DFT results

| Crystal | Symmetry | System | observed | Functional | Result |
|---|---|---|---|---|---|
| HfFe4Pt | No. 216 | ↑↑↓↓ spin order | - | WC | magnetization M 0.00 μB/atom |
| (10-10) LiEu4(CN2)3I3 surface | No. 194 | terminated by Eu over EuN4, from the bulk band edges | - | DFT-HSE06 | surface IP 1.85 eV |
| CuMg2Cl6 | No. 12 | - | - | r2SCAN+U+rVV10 | TN 5.1 K; mean-field critical temperature 18 K; Weiss constant θ 13 K; energy width of the spin-wave spectrum 19 meV; fastest spin-wave speed 1.6 km s⁻¹ |
| Hf2AgGa3 | Cm | - | - | DFT-r2SCAN | partial DOS of Hf 5d states at EF per eV and Hf atom 0.70; partial DOS of Ag 4d states at EF per eV and Ag atom 0.073; partial DOS of Ga 4s states at EF per eV and Ga atom 0.021; partial DOS of Ga 4p states at EF per eV and Ga atom 0.14 |
| BaBiMgF7 | No. 14 | - | - | DFT-r2SCAN | principal component of the electric field gradient at the barium site -7.54 ×10²¹ V/m²; asymmetry parameter η of the Ba EFG tensor 0.67; magnitude of e²qQ/h at the Ba site 43.0 MHz; max. NQR freq. (Ba) 23.1 MHz; principal component of the electric field gradient at the bismuth site 10.8 ×10²¹ V/m²; asymmetry parameter η of the Bi EFG tensor 0.54 |
| Ag2In2GeSe6 | No. 9 | r2SCAN+rVV10 optimized structure | band gap 1.62 eV (100 K, optical absorption edge) | r2SCANh | theoretical Eg^dir 1.37 eV |
| Sn2SeS | No. 26 | - | - | r2SCAN and r2SCAN+rVV10 | max. EO coefficient rij 7.39 pm/V; maximum electro-optic figure of merit n³r 384 pm/V; maximum n³r/ε with ε along the applied field 12.3 pm/V |
| Sc11Ir4Sn9 | No. 65 | - | - | DFT-r2SCAN | Sn 5p electron count per atom (filled states) 3.0; occupied Sn 5p band centre relative to EF -3.25 eV |